Computed values

Formula; Space group; Case; Method; Remark; Result; experiment
Cr2CaSe4; No. 10; -; r²SCAN; -; "effective hole mass along a direction tilted 5° from the normal to the b–c plane 0.63 m_e; hole effective mass along [010] 1.7 m_e; mh* (5° from c) 2.3 m_e"; -
orthorhombic BeSiN2; No. 33; +0.75% (001) biaxial strain; PBEsol; -; mean atomic volume 8.5 Å³/atom; unstrained BeSiN2 (Pna21): volume = 8.36 Å³/atom (diffraction)
Ag6Mg6Y; No. 71; -; r²SCAN; -; electron count per formula unit in the interstitial region 0.04; -
NbPtMgO6; No. 102; -; r²SCAN; -; "shortest Nb–O bond length 1.96 Å; shortest Pt–O bond length 1.96 Å; shortest Mg–O bond length 2.05 Å"; -
SnVZr; No. 129; -; r2SCAN+SOC; -; "m_orb(V) for M ∥ c -0.032 μ_B; orbital contribution to the V magnetic moment with spins oriented along the a axis -0.032 μ_B"; -
C12H14CaN4O8; No. 15; -; r2SCAN+rVV10 shifted to the HSE06 gap; -; "energy at which direct absorption first reaches 1 per micrometre 4.82 eV; calculated energy difference ΔE (absorption onset minus band gap) 0.17 eV; energy at which direct absorption first reaches 10 per micrometre 5.14 eV; optical absorption coefficient for vertical transitions at a wavelength of 589 nm 0.00 per μm; ideal PCE at 0.5 μm absorber thickness (direct transitions only) 0.0 %"; -
SnGa3Sc4; No. 25; -; r²SCAN; -; "avg. Bader vol. (Sc) 12.9 Å³; avg. Bader vol. (Ga) 27.7 Å³; avg. Bader vol. (Sn) 32.7 Å³"; -
CaTi2Pd9; P4/mmm; -; r²SCAN; -; ρλ figure of merit along the worst transport axis 24.4 ×10⁻¹⁶ Ω m²; -
Ga9Mg2La3; No. 71; -; r²SCAN; -; "imaginary dielectric function ε2 (interband only) at 3 eV 19; imaginary dielectric function ε2 (interband only) at 5 eV 6.7"; -
R-3m YOF(0001)/R-3m SrCN2(11-20) heterojunction; -; -; r2SCAN+rVV10 with HSE06 band edges; -; "valence band offset (YOF relative to SrCN2) -2.06 eV; conduction band offset (YOF relative to SrCN2) 0.192 eV"; -
MgCdZn5Te7; R3m; -; r²SCAN; -; wavenumber of the lowest-lying optical phonon at the Brillouin zone centre (negative if imaginary) 20.02 1/cm; -
CaBa2C6O6N6; No. 148; La replacing Ca (La_Ca); HSE06; further charges may be stable; "(+/-) level relative to the valence band maximum 5.07 eV; (+/-) level's depth below the conduction band minimum 0.96 eV; (-/3-) level relative to the valence band maximum 5.80 eV; (-/3-) level's depth below the conduction band minimum 0.23 eV"; -
Sn2HgLi2F12; No. 149; -; evGW0 from r2SCAN; -; minimum direct band gap (evGW0) 7.56 eV; -
Pb4CdSe5; No. 139; -1% (110) biaxial strain; HSE06; -; "lattice constant a 4.316 Å; c 29.94 Å; ρ_calc 7.957 g/cm³; mean nearest-neighbour distance 2.870 Å; minimum first-shell coordination distance d_min of Se 2.742 Å; longest Se–neighbour distance in the first coordination sphere 3.232 Å"; -
ordered SrAg3Al1.5Ga0.5; No. 187; -; MACE-MPA-0 (machine-learned potential); -; "polycrystalline shear wave velocity 1.975 km s⁻¹; θD from the mean sound velocity 236.3 K"; -
SnGa2MgO6; No. 146; -; r²SCAN; -; maximum polar-mode LO frequency ωLO 711 1/cm; -
huntite-type YAl3B4O12; -; -; vdW-DF-cx; -; "aggregate Poisson's ratio 0.291; single-crystal elastic constant C11 414 GPa; single-crystal elastic constant C13 96.0 GPa"; C11 = 404.7 GPa (295 K, ultrasonic pulse-echo), C13 = 97.5 GPa (295 K, ultrasonic pulse-echo)
NiCdF6; No. 148; -; r2SCAN+U; -; "energy above hull (E_hull) 0.0 meV per atom; ρ_calc 4.83 g/cm³"; -
Mg3VCo4; R-3m; -; SevenNet-0 (machine-learned potential); -; ΔEf 0.07 eV/atom; -
Cu2LiO3; No. 59; -; r²SCAN; -; "Cu 3d electron count per atom (filled states) 9.1; DOS-weighted average of E − EF over occupied Cu 3d states -3.01 eV; O 2p electron count per atom (filled states) 5.1; DOS-weighted average of E − EF over occupied O 2p states -3.95 eV"; -
MgC2; P42/mnm; -; r²SCAN; "has imaginary modes; without LO-TO splitting"; highest-frequency Γ mode without LO–TO splitting 1978 1/cm; -
InMg3N3; No. 194; -; r²SCAN; -; wavenumber of the lowest-lying optical phonon at the Brillouin zone centre (negative if imaginary) -25.87 1/cm; -
InLa2K3S6; No. 12; -; r2SCAN+SOC; -; "spin splitting of the valence band 0.00 meV; coefficient α of the SOC-induced valence-band spin splitting 0.00 eV Å; conduction band spin-splitting energy 0.00 meV; spin-splitting strength α in the conduction band 0.00 eV Å"; -
AuRhCa4; No. 15; -; r²SCAN; -; 46 component of the elastic stiffness tensor in Voigt notation 2.5 GPa; -